Simulation summary

F10NaSb3 (P6_3, hexagonal)
functional: r²SCAN
remark: signs depend on the cell's orientation
piezoelectric stress coefficient (e14): 0.04 C/m²
piezoelectric stress coefficient (e15): -0.25 C/m²
piezoelectric stress coefficient (e31): -0.10 C/m²
piezoelectric stress coefficient (e33): -0.65 C/m²

RbYS2 (R-3m)
functional: r²SCAN+rVV10
volume: 27.0 Å³/atom
experiment: volume 26.95 Å³/atom (302 K, diffraction)

Al2InSb3 (Cc, monoclinic), calculated at 300 K
functional: r²SCAN+rVV10
median free path (heat carriers): 510 nm
median speed (heat carriers): 2.2 km/s
median lifetime (heat carriers): 230 ps

Cr3NiS6 (R-3, rhombohedral)
functional: r²SCAN
elastic constant (C11): 144 GPa
elastic constant (C12): 44.8 GPa
elastic constant (C13): 44.7 GPa
elastic constant (C33): 90.2 GPa
elastic constant (C44): 34.5 GPa
elastic constant (C14): 0.1 GPa

Sn3(PO4)F3 (R3)
functional: r²SCAN
energy above hull: 0.0 meV/atom
cohesive energy: 4.64 eV/atom
density: 4.41 g/cm³
formation energy with spin-orbit coupling: -2.161 eV/atom

MnO10Pa4 (I4/m, tetragonal)
functional: r²SCAN
shear modulus: 76.8 GPa
Young's modulus: 204 GPa
Poisson ratio: 0.33
density: 9.71 g/cm³
hydrostatic bulk modulus: 196 GPa
universal anisotropy index: 1.2

CrCoP2 (Pmc21)
functional: r²SCAN
mean Bader charge (Cr): 0.92 e
mean Bader charge (Co): 0.23 e
mean Bader charge (P): -0.57 e

Ge2Se2Te (Cc, monoclinic)
functional: Boltzmann equation in r²SCAN+rVV10
share of the lattice thermal conductivity that is tunnelling between modes at 300 K by the Boltzmann equation in r2SCAN: 20.02 %
ratio of the best direction's lattice thermal conductivity to the worst's at 300 K by the Boltzmann equation in r2SCAN: 1.08
lattice thermal conductivity in its worst direction at 300 K by the Boltzmann equation in r2SCAN: 0.42 W/(m K)
mean width of the phonons, as a share of their frequency, at 300 K by the Boltzmann equation in r2SCAN: 3.51 %
mean lattice thermal conductivity at 300 K by the Boltzmann equation in r2SCAN: 0.43 W/(m K)

CoGe2N2S2 (C2/m, monoclinic), at p = 2 GPa
functional: rVV10
lowest optical phonon at the zone centre (negative if imaginary): 133.1 cm⁻¹

melt-quenched amorphous Sn0.56Zn0.25In0.19O1.66
functional: r²SCAN+rVV10
remark: a learned potential made the glass
density: 6.527 g/cm³
Young's modulus: 119.597 GPa
mean coordination of the cations: 5.487
mean bond length: 2.074 Å
formation energy: -1.732 eV/atom

TiCoNiCu (Pmmm)
functional: PBEsol
remark: without LO-TO splitting
highest zone-center phonon frequency: 290 cm-1

spinel silver molybdate, hole transport
functional: r²SCAN+SOC
Seebeck coefficient at 300 K (doping 1e+18 per cm³): 660 μV/K
Seebeck coefficient at 300 K (doping 1e+19 per cm³): 463 μV/K
Seebeck coefficient at 300 K (doping 1e+20 per cm³): 277 μV/K
Seebeck coefficient at 300 K (doping 1e+21 per cm³): 147 μV/K

K2MnNaO4 (Fddd, orthorhombic)
functional: r²SCAN+U and HSE06
strongest infrared line: 770 cm-1
strongest infrared line's intensity: 854 km/mol
total infrared intensity: 3276 km/mol
highest polar longitudinal frequency: 863 cm-1

Al3CaGaIr (Pmma, orthorhombic)
functional: r²SCAN
interband ε2 (3 eV): 20
interband ε2 (5 eV): 7.6

HfO3Sn(0001) slab (R-3, rhombohedral)
functional: r²SCAN+rVV10
surface ionization energy: 5.27 eV

IrPdY2 (P4/mmm, tetragonal)
functional: r²SCAN
remark: elastically unstable
elastic constant (C11): 117 GPa
elastic constant (C12): 128 GPa
elastic constant (C13): 93.3 GPa
elastic constant (C33): 157 GPa
elastic constant (C44): 41.2 GPa
elastic constant (C66): 36.0 GPa